DFT results

| Compound | Space group | Functional | Result | experimental value |
|---|---|---|---|---|
| lanthanum dititanate | #12 | r2SCAN meta-GGA | unit-cell parameter a 7.475 Å; cell length b 9.589 Å; c-axis length 5.164 Å; crystallographic density D_x 4.441 g/cm³; ⟨d_NN⟩ 1.926 Å; angle between the a and c axes of the conventional cell 101.2 ° | La2Ti2O7 (monoclinic layered perovskite, P21): density 5.78 g/cm³ (theoretical density from unit cell) |
| palladium iodate | #61 | r2SCAN+D3 | unit-cell parameter a 5.889 Å; cell length b 6.005 Å; c-axis length 14.904 Å | a = 5.839, b = 6.037, c = 15.071 Å (293 K, diffraction, on the paper's own axes) |